BaPbW2O8 (I-4m2); DFT (r2SCAN); volume: 18.3 Å³/atom
rhombohedral CaSb₂Te₄ (R3̄m, No. 166); DFT (r2SCAN); volume: 34.1 Å³/atom
elpasolite BiNaCs₂Cl₆; rev-vdW-DF2; volume: 31.8 Å³/atom [measured: volume 31.87 Å³/atom (298 K, diffraction)]
Al6P2AsSb3 (P3m1), +3% biaxial strain in the (11-20) plane; r2SCAN+D3(BJ); volume: 25.9 Å³/atom
Y2Ta2GeSi (P4mm); SOGGA11; volume: 21.7 Å³/atom
Ca(V₀.₂₅Rh₀.₇₅)₂O₄ (Pnma, No. 62), random alloy; r2SCAN+U; volume: 10.8 Å³/atom
rhombohedral CuIr₄ (R3̄m, No. 166); DFT (r2SCAN); volume: 13.8 Å³/atom
orthorhombic Sn₂InPd₂ (Pmmn, No. 59); DFT (r2SCAN); volume: 20.6 Å³/atom
orthorhombic RhSc₃B₂ (Pmmm, No. 47); DFT (r2SCAN); volume: 14.6 Å³/atom
half-Heusler PtHoSb; DFT (r2SCAN); volume: 23.4 Å³/atom
Sr19Al9N9 (C2/m); r2SCAN+rVV10; volume: 25.7 Å³/atom
triclinic P₄SeO₇ (P1̄, No. 2), pressure: 2 GPa; PET-OMAD-S+D3(BJ) (machine-learned potential); volume: 13.3 Å³/atom
perovskite FeSrO₃, +3% (110) biaxial strain; DFT-PBEsol; volume: 11.3 Å³/atom
tetragonal CuAgPS₄ (I4̄, No. 82), -1.5% (001) biaxial strain; PET-OMAD-S (machine-learned potential); volume: 20.6 Å³/atom
orthorhombic WTiZrSi₂ (Cmmm, No. 65); HSE03; volume: 15.8 Å³/atom
MgZr2N (R3m); DFT-PBEsol; volume: 17.7 Å³/atom
orthorhombic Mo₆W₃V₂Nb (Cmmm, No. 65); DFT-PBEsol; volume: 15.2 Å³/atom
triclinic MnK₄O₄ (P1̄, No. 2); r2SCAN+U; volume: 18.2 Å³/atom
monoclinic Cu₃Pt₂Co₂ (C2/m, No. 12); hybrid DFT (HSE06); volume: 13.3 Å³/atom
orthorhombic MnErSi (Pnma, No. 62); DFT (r2SCAN); volume: 18.5 Å³/atom
trigonal Al₆N₅As (P31m, No. 157); PET-OMat-S (machine-learned potential); volume: 12.2 Å³/atom
SiTeS (P21/c); r2SCANh; volume: 31.3 Å³/atom
triclinic C₁₄H₁₃BClF₂N₃O (P1̄, No. 2); r2SCAN+rVV10; volume: 9.3 Å³/atom
CaLaGa3OS6 (P21); DFT (r2SCAN); volume: 22.0 Å³/atom